Calculated properties

Compound	Space group	Case	Method	Volume [Å³ per atom]	experimental value
CrB-type NiB	-	(100)-plane biaxial strain: -1.2%	DFT (LDA)	7.6	unstrained NiB (Cmcm): volume 8.02 Å³/atom (diffraction)
NbSeS2	P-1	-	r2SCAN+rVV10	20.1	-
NaV3C2O2	P63/mmc	-	DFT-r2SCAN	9.6	-
K3Be2F7 (potassium beryllium fluoride)	P2_1/c	-	r2SCAN+rVV10	15.5	-